## BrCa₂ClF₂ in #99
r2SCAN+rVV10 results
formation energy: -3.46 eV/atom

## BeRu₂Ti in #225
DFT (PBE) results
formation energy: -0.38 eV/atom

## BaCdS₄Si in #82
r2SCAN meta-GGA results
formation energy: -1.33 eV/atom

## N₃PSn₂ in #36
r2SCAN meta-GGA results
formation energy: -0.03 eV/atom

## BePdSi in #216
r2SCAN meta-GGA results
formation energy: -0.20 eV/atom

## cupric telluride in #63
r2SCAN meta-GGA results
formation energy: -0.03 eV/atom
measured: CuTe (Pmmn): formation enthalpy = -23.5 kJ/mol, or -0.122 eV per atom (at 298 K, from the electromotive force of cells)

## AgF₃Mg in #167
r2SCAN+rVV10 results
formation energy: -2.80 eV/atom

## ordered Mg₀.₅Zn₀.₅Ag in #225
DFT (PBE) results
formation energy: -0.17 eV/atom

## FeLa₃O₅ in #186
r2SCAN+U results
formation energy: -3.19 eV/atom

## BaNO₃Re in #62
HSE06 hybrid DFT results
formation energy: -1.81 eV/atom

## ZnAs2 in I4122
r2SCAN meta-GGA results
formation energy: -0.14 eV/atom
measured: ZnAs2 (P21/c): formation enthalpy = -7.6 kcal/mol (298 K)

## PaRuSn in #12
r2SCAN meta-GGA results
formation energy: -0.58 eV/atom

## H₂HgZr in #166
r2SCAN meta-GGA results
formation energy: -0.35 eV/atom

## PtSi₃₉ in #82
r2SCANh results
formation energy: 0.01 eV/atom

## ZrTeSe in P3m1
r2SCAN+D4 results
formation energy: -1.32 eV/atom

## Ge₂KN₃ in #36
r2SCAN meta-GGA results
formation energy: -0.27 eV/atom